{"formula": "triclinic TlCuCoCl6", "sg": "P1", "xc": "r2SCAN+U+rVV10", "VB1–VB2 splitting in the spin channel of the VBM [eV]": 0.15}
{"formula": "orthorhombic MnRh2Al8", "sg": "Immm", "xc": "DFT-r2SCAN", "bulk modulus B [GPa]": 131}
{"formula": "Zr4Fe5Al", "sg": "P4/mmm", "xc": "DFT-r2SCAN", "E_f [eV atom⁻¹]": -0.07}
{"formula": "Y3Mg3RhIr2", "sg": "P-62m", "xc": "DFT-r2SCAN", "reflectivity at 450 nm [%]": 57, "reflectivity at 550 nm [%]": 54, "reflectivity at 633 nm [%]": 58, "reflectivity at 650 nm [%]": 59}
{"formula": "hexagonal Ge3SiC4", "sg": "P-6m2", "case": "+1% uniaxial strain along [11-20]", "xc": "GFN1-xTB (tight binding)", "remark": "doubtful: it relaxed to a cell whose proportions differ from the given one's by over 8%", "cell volume per atom [Å3/atom]": 18.5}
{"formula": "baddeleyite-type HfO2", "case": "nitrogen-strontium pair (NO–SrHf)", "xc": "DFT-HSE06", "remark": "N_O–Sr_Hf(0) has rearranged away from the named sites; the host may rearrange around N_O–Sr_Hf(0)", "association energy for N_O[2+] + Sr_Hf[2−] ⇌ (N_O-Sr_Hf)[0] (positive = bound) [eV]": 1.59}
{"formula": "orthorhombic Lu2NiZn", "sg": "Amm2", "xc": "SevenNet-l3i5 (machine-learned potential)", "lowest zone-centre optic mode frequency (negative when imaginary) [cm-1]": 61.57}
{"formula": "orthorhombic Pb3SnSeTe2S", "sg": "Fmm2", "xc": "DFT-r2SCAN", "remark": "doubtful: the cells may differ in a second way, such as a distortion that only some of them made, so their differences needn't come from the stated change", "ΔE relative to the Pmm2 ordered structure (46% unlike pairs) [meV atom⁻¹]": -8.527}
{"formula": "hexagonal YRu2Hg3", "sg": "P6/mmm", "case": "on the lattice of YRu2Zn3", "xc": "DFT-r2SCAN", "average distance from each atom to its closest neighbor [Å]": 2.654, "average of the 8 shortest interatomic distances from the Hg site [Å]": 2.590}
{"formula": "orthorhombic K3NbS4", "sg": "Pnma", "xc": "r2SCAN+rVV10", "remark": "without LO-TO splitting", "highest phonon wavenumber at q = 0 (without LO–TO splitting) [cm-1]": 464}
{"formula": "monoclinic InAl3N4", "sg": "Pm", "case": "on the lattice of GaAl3N4", "xc": "r2SCANh", "theoretical electronic band gap [eV]": 3.78}
{"formula": "Hf2InC MAX phase", "case": "neutral carbon-site vacancy (VC), C-rich", "xc": "DFT-r2SCAN", "energy of formation with atoms fixed at their unrelaxed positions [eV]": 3.98}
{"formula": "cubic Co2LiGe", "sg": "Fm-3m", "expt.": "a = 5.673 Å (diffraction)", "xc": "DFT-PBEsol", "density [g/cm³]": 7.767, "average distance from each atom to its closest neighbor [Å]": 2.393, "cell length a [Å]": 5.527, "mean bond length at the Li site for 8-fold coordination [Å]": 2.393}
{"formula": "Ta3B2", "sg": "P4/mbm", "xc": "r2SCAN+rVV10, from the optical spectrum", "conduction-electron plasma energy [eV]": 4.79}
{"formula": "orthorhombic Mg2Ni3Pt", "sg": "Cmcm", "xc": "DFT-r2SCAN", "density [g/cm³]": 8.37, "E_hull (compound itself excluded from the hull) [meV atom⁻¹]": 40, "cohesion energy [eV atom⁻¹]": 4.19, "DOS at E_F [per eV per atom]": 0.84}
{"formula": "PbFCl-type SrClF", "case": "fluorine interstitial (F_i), in the growth that favours it most", "xc": "r2SCAN with HSE06 band edges", "remark": "further charges may be stable", "E_form (E_F at midgap) [eV]": 1.35}